DFT results

Bi₂FO₂S₂Sb [I4mm] by r2SCAN+rVV10 => average volume per atom 18.2 A^3/atom
cubic Laves phase Co₂Hf by rev-vdW-DF2 => average volume per atom 13.2 A^3/atom; vs measured: volume = 13.68 Å³/atom (diffraction)
O₅Sr₂Y₂ [C2/m] by DFT (PBEsol) => average volume per atom 15.7 A^3/atom
Hf3Nb2C3N2 [I4/mmm] by DFT (PBEsol) => average volume per atom 11.4 A^3/atom
Al₂Cu₄ScTi [P4/mmm] by r2SCAN meta-GGA => average volume per atom 13.9 A^3/atom
CuFeHoO₅Sr [P4mm] by r2SCAN+U => average volume per atom 12.3 A^3/atom
NdNi₂Sb₂ [I4/mmm] by r2SCAN meta-GGA => average volume per atom 20.0 A^3/atom
La2Co4B2SiGe [Amm2] by HSE06 hybrid DFT => average volume per atom 14.9 A^3/atom
BC₃Y₃ [P4/mmm] by r2SCAN meta-GGA => average volume per atom 15.3 A^3/atom
NiSn₃Sr [Fmm2] by MACE-MPA-0 (machine-learned potential) => average volume per atom 25.3 A^3/atom; vs measured: NiSn3Sr (I4mm): volume = 24.44 Å³/atom (diffraction)
Cl₆Cu₂K₂Mg [C2/m] by r2SCAN+rVV10 => average volume per atom 23.9 A^3/atom
AsGa₃InN₃ [Cm] by DFT-LDA => average volume per atom 14.5 A^3/atom